{"compound": "wurtzite BeS", "system": "temperature: 600 K", "method": "DFT-r2SCAN", "percentage ratio of third-order to harmonic forces under classical thermal sampling": 21, "100 × τ_4ph⁻¹/τ_total⁻¹ for heat-carrying modes": 11, "tunnelling contribution as a percentage of thermal conductivity": 0.00}
{"compound": "orthorhombic MnVO4", "space_group": "Imma, #74", "system": "temperature: 300 K", "method": "r²SCAN+U", "lattice component of thermal conductivity (κ_l) [W/m-K]": 12, "lattice thermal conductivity κ_pure of isotopically pure material [W/m-K]": 13, "κ_L at 100 nm grain size [W/m-K]": 8.5, "thermal diffusivity due to phonons [mm²/s]": 4.4, "constant-volume heat capacity [MJ/(m³ K)]": 2.84, "specific-heat-weighted anharmonic phonon linewidth in percent of frequency": 1.8}
{"compound": "monoclinic Ga2O3", "system": "N at the O position next to Zr at the Ga position", "method": "DFT-HSE06", "remark": "N_O–Zr_Ga(+5) may not be converged; the host may rearrange around N_O–Zr_Ga(+5)", "spin magnetic moment in the +5 charge state [Bohr magnetons]": 1}
{"compound": "Mn4Co5Ga", "space_group": "R-3m", "system": "(10-14) surface", "method": "DFT-r2SCAN", "WF [eV]": 4.1}
{"compound": "rhombohedral Gd6BCl12", "space_group": "R-3, #148", "method": "r²SCAN+rVV10", "formation energy from the elements [eV per atom]": -2.3}
{"compound": "P6/mmm TaB2(10-11) on F-43m ScNiBi(110)", "method": "r²SCAN+rVV10", "minimum interfacial distance [angstrom]": 2.06, "interfacial dipole shift [eV]": 0.71}
{"compound": "HfPd3 deposited on GaN(0001)", "method": "DFT-r2SCAN", "areal energy density of the interface [J m-2]": 1.60}
{"compound": "orthorhombic CrCo3", "space_group": "Pmmn, #59", "method": "DFT-r2SCAN", "DOS at the Fermi level [per eV per atom]": 0.72}
{"compound": "Pt2PdCu3", "space_group": "P4/mmm", "system": "(110) surface, 5.8 Å film", "method": "DFT-r2SCAN", "average nearest-neighbor distance [angstrom]": 2.591, "slab thickness between the outermost nuclei [angstrom]": 4.014, "shortest interatomic distance d_min [angstrom]": 2.573}
{"compound": "orthorhombic IrCrO4", "space_group": "Cmmm, #65", "method": "DFT-PBEsol", "net spin moment [μ_B/atom]": 0.3}
{"compound": "tetragonal SrCo4Ge6", "space_group": "I-42m, #121", "method": "DFT-r2SCAN", "closest Co–Ge contact distance [angstrom]": 2.29, "closest Sr–Ge contact distance [angstrom]": 3.07}
{"compound": "amorphous 88Y2O3–12Ta2O5 (mol%)", "method": "DFT-r2SCAN", "remark": "a learned potential made the glass", "static relative permittivity": 19.0}
{"compound": "tetragonal Fe2IrSi", "space_group": "P4mm, #99", "method": "DFT-r2SCAN", "Fe–Fe nearest-neighbor distance [angstrom]": 2.43, "closest Fe–Si contact distance [angstrom]": 2.43, "closest Ir–Si contact distance [angstrom]": 2.51}
{"compound": "trigonal Pb6SSeTe4", "space_group": "P3m1, #156", "method": "r²SCAN+rVV10", "K_0 [GPa]": 48}
{"compound": "tetragonal FrRbH2Cl4", "space_group": "I422, #97", "method": "r²SCAN+rVV10", "E_hull [meV atom⁻¹]": 12, "density [g/cm³]": 3.31, "heat of formation with spin-orbit effects included [eV per atom]": -1.483}
{"compound": "ZrCoP", "space_group": "Pnma", "method": "DFT-r2SCAN", "average on-site IFC (Zr) [N/m]": 231, "average on-site IFC (Co) [N/m]": 155, "average on-site IFC (P) [N/m]": 219}
{"compound": "rhombohedral Ra3In4O9", "space_group": "R-3m, #166", "method": "DFT-r2SCAN", "electron band mass [mₑ]": 0.22}
{"compound": "orthorhombic PtGe2", "space_group": "Pnnm, #58", "method": "DFT-r2SCAN", "atomic volume [Å^3/atom]": 18, "measured": "volume 17.39 Å³/atom (diffraction)"}
{"compound": "SnS/SnSe bilayer", "method": "HSE06 with r²SCAN's spin-orbit shift", "theoretical band gap E_g of SnSe [eV]": 1.51, "theoretical band gap E_g of SnS [eV]": 2.13}
{"compound": "tetragonal MgPdPt2", "space_group": "P4/mmm, #123", "method": "DFT-r2SCAN", "4d-projected local density of states at the Fermi level per eV per palladium atom": 1.07, "5d-projected local density of states at the Fermi level per eV per platinum atom": 1.04}
{"compound": "tetragonal NiRhTeO6", "space_group": "P42nm, #102", "method": "r²SCAN+U", "VB effective density of states at 300 K [cm^-3]": 1.4e+20, "E(VB) − E(VB−1) in the spin channel of the valence-band maximum [eV]": 0.00, "magnitude of the VBM offset between spin channels [eV]": 0.15}
{"compound": "NbCo4Cu", "space_group": "F-43m", "method": "MACE-MPA-0 (machine-learned potential)", "formation energy from the elements [eV per atom]": 0.0}
{"compound": "triclinic BaSn2AsN", "space_group": "P1, #1", "method": "DFT-r2SCAN", "density [g/cm³]": 4.74, "decomposition energy ΔE_d (compound minus competing phases) [meV atom⁻¹]": 56, "E_coh [eV per atom]": 3.75, "total DOS at the Fermi energy [per eV per atom]": 0.12}
{"compound": "amorphous Sb36Ge22S42", "method": "r²SCAN+rVV10", "remark": "a learned potential made the glass", "harmonic vibrational heat capacity per unit mass at 100 K [J/(g K)]": 0.217, "harmonic vibrational heat capacity per unit mass at 150 K [J/(g K)]": 0.266, "harmonic vibrational heat capacity per unit mass at 200 K [J/(g K)]": 0.292, "harmonic vibrational heat capacity per unit mass at 250 K [J/(g K)]": 0.307, "harmonic vibrational heat capacity per unit mass at 300 K [J/(g K)]": 0.316, "harmonic vibrational heat capacity per unit mass at 400 K [J/(g K)]": 0.326}
{"compound": "tetragonal FePt2", "space_group": "I4/mmm, #139", "method": "DFT-r2SCAN", "3d-projected local density of states at the Fermi level per eV per iron atom": 0.75, "5d-projected local density of states at the Fermi level per eV per platinum atom": 0.34}
{"compound": "corundum-type Tl2O3", "method": "DFT-r2SCAN", "DOS at the Fermi level [per eV per atom]": 0.045}
{"compound": "rhombohedral La4Zn3", "space_group": "R-3, #148", "method": "DFT-HSE06", "atomic volume [Å^3/atom]": 28}
{"compound": "ZrCo2Cu", "space_group": "P4/mmm", "method": "DFT-r2SCAN", "second-order elastic constant C11 [GPa]": 266, "second-order elastic constant C12 [GPa]": 116, "second-order elastic constant C13 [GPa]": 132, "second-order elastic constant C33 [GPa]": 233, "second-order elastic constant C44 [GPa]": 110, "second-order elastic constant C66 [GPa]": 111}
{"compound": "Ba4Ir3O10", "space_group": "P21/c", "method": "DFT-r2SCAN", "second-order elastic constant C46 [GPa]": 2.9}
{"compound": "zinc-blende GaAs", "space_group": "F-43m", "system": "In on Ga's site next to S on As's site", "method": "DFT-HSE06", "association energy (positive = bound) for In(Ga)^× + S(As)^• ⇌ (In(Ga)-S(As))^• [eV]": 0.14}
{"compound": "orthorhombic Rb2GaSb2", "space_group": "Pnma, #62", "method": "DFT-HSE06", "theoretical band gap [eV]": 1.5}
{"compound": "Sr3Ga3Ge2TaO14", "space_group": "P321", "method": "DFT-r2SCAN", "V_zz(Sr) [×10²¹ V/m²]": 3.92, "electric field gradient asymmetry η at the strontium nucleus": 0.59, "Sr NQCC (absolute value) [MHz]": 28.9, "highest Sr NQR frequency [MHz]": 4.68, "V_zz(Ga) [×10²¹ V/m²]": -5.88, "electric field gradient asymmetry η at the gallium nucleus": 0.02}